Benchmark for CuCl (F-43m)

Band gap
- calculated, B3LYP: 2.57 eV
- measured: 3.4 eV (sphalerite, 4.2 K, direct)

Formation energy
- calculated, B3LYP: -0.712 eV/atom
- measured: -137.2 kJ/mol, or -0.711 eV/atom (formation enthalpy, nantokite, 298 K)

Volume
- calculated, B3LYP: 21.32 Å³/atom
- measured: 19.90 Å³/atom (diffraction)

Density
- calculated, B3LYP: 3.86 g/cm³
- measured: 4.14 g/cm³ (nantokite, measured specific gravity)
- measured: 4.15 g/cm³
- measured: 4.136 g/cm³ (nantokite, synthetic)